Au6HfMn [C2/m], +1.2% strain applied along the [010] axis by DFT (PBEsol) → a 8.900 angstrom, b lattice parameter 4.189 angstrom, unit cell dimension c 8.277 angstrom, calculated density 17.25 g/cm³, mean distance to the closest neighbouring atom 2.828 angstrom, minimum distance from Hf to its nearest neighbors 2.871 angstrom
3R-AgInO2 by MS2 → a 3.279 angstrom, unit cell dimension c 18.930 angstrom; vs experiment: a = 3.276, c = 18.875 Å (3-layer polytype, powder X-ray diffraction)
Al3InN8Sc4 [R3m], Mg substituting for Sc (site 2 of 4), dopant: Mg, 25% by r2SCAN meta-GGA → a 3.071 angstrom, unit cell dimension c 60.34 angstrom, avg. dopant–NN distance (6 neighbors) 2.225 angstrom, relative change in mean atomic volume -0.922 %
F4Sn [I4/mmm] by DFT (PBEsol) → a 4.106 angstrom, unit cell dimension c 8.186 angstrom; vs experiment: a = 4.048, c = 7.93 Å (F4Sn type)
SnTi3 [Pm-3m] by r2SCAN meta-GGA → a 4.157 angstrom, calculated density 6.065 g/cm³, mean distance to the closest neighbouring atom 2.939 angstrom, average distance between Sn and its 12 nearest neighbours 2.939 angstrom; vs experiment: SnTi3 (P63/mmc): density 6 g/cm³
Ga3PtY4 [Imm2] by r2SCAN meta-GGA → a 3.965 angstrom, b lattice parameter 4.340 angstrom, unit cell dimension c 21.80 angstrom, calculated density 6.727 g/cm³, mean distance to the closest neighbouring atom 2.838 angstrom
S7SeVW3 [Pm] by r2SCAN+D3(BJ) → a 5.521 angstrom, b lattice parameter 3.187 angstrom, unit cell dimension c 12.29 angstrom
Cd5MgS2Se4 [R3], In substituting for Cd (next to 1 S and 3 Se), 1 out of 10 by r2SCAN meta-GGA → a 7.390 angstrom, unit cell dimension c 21.00 angstrom, avg. dopant–NN distance (4 neighbors) 2.717 angstrom, relative change in mean atomic volume 1.440 %
Ba4Ge4MgZn3 [Imm2] by DFT (PBEsol) → a 4.456 angstrom, b lattice parameter 19.09 angstrom, unit cell dimension c 7.751 angstrom, calculated density 5.342 g/cm³, mean distance to the closest neighbouring atom 2.854 angstrom
AgBaMg2Si [I4mm], +3% biaxial strain parallel to (001) by r2SCAN meta-GGA → a 4.714 angstrom, unit cell dimension c 11.66 angstrom, calculated density 4.126 g/cm³, mean distance to the closest neighbouring atom 2.881 angstrom, minimum distance from Mg to its nearest neighbors 2.801 angstrom, longest center-to-vertex distance in the Mg coordination polyhedron 2.906 angstrom
BaFe2H6 [P6/mmm] by r2SCAN meta-GGA → a 4.557 angstrom, unit cell dimension c 5.156 angstrom, calculated density 4.569 g/cm³, mean distance to the closest neighbouring atom 1.816 angstrom, shortest interatomic distance d_min 1.702 angstrom
CsIrS2 [R3m] by HSE06 hybrid DFT → a 3.734 angstrom, unit cell dimension c 22.16 angstrom, calculated density 7.248 g/cm³, mean distance to the closest neighbouring atom 2.643 angstrom, average distance between Cs and its 16 nearest neighbours 3.693 angstrom
InAlPSb [Pmm2], at 3 GPa by r2SCAN meta-GGA → a 4.151 angstrom, b lattice parameter 4.225 angstrom, unit cell dimension c 5.948 angstrom, calculated density 4.688 g/cm³, mean distance to the closest neighbouring atom 2.491 angstrom, minimum distance from Sb to its nearest neighbors 2.603 angstrom
AgCuF2Pb2S2 [P-4m2] by r2SCAN meta-GGA → a 3.998 angstrom, unit cell dimension c 9.053 angstrom, calculated density 7.895 g/cm³, mean distance to the closest neighbouring atom 2.542 angstrom
NbFeAs [P-62m] by DFT (PBEsol) (remark: not the ground state) → a 6.191 angstrom, unit cell dimension c 3.713 angstrom, calculated density 9.042 g/cm³, mean distance to the closest neighbouring atom 2.446 angstrom
Pb2SnZnTe4 [C2/m] by DFT (PBEsol) → a 14.72 angstrom, b lattice parameter 4.364 angstrom, unit cell dimension c 7.553 angstrom, calculated density 7.696 g/cm³, mean distance to the closest neighbouring atom 3.003 angstrom, cell angle beta (conventional cell) 99.56 deg